Computed values

compound  space group  case  functional  least direct gap by G0W0 from r2SCAN [eV]  excess of the least direct gap over the band gap by G0W0 from r2SCAN [eV]  lab value
Na2TiS3  C2/m  -  G0W0@r2SCAN  2.38  0.20  -
Li2PtO3 (lithium platinate)  C2/m  -  G0W0@r2SCAN  4.02  0.03  band gap 2.3 eV (UV-visible reflectance)
KHSO4 (potassium bisulfate)  P41  start: r²SCAN  G0W0@r2SCAN  9.47  0.03  -
KB5C  Pm  -  G0W0@r2SCAN  2.30  0.02  -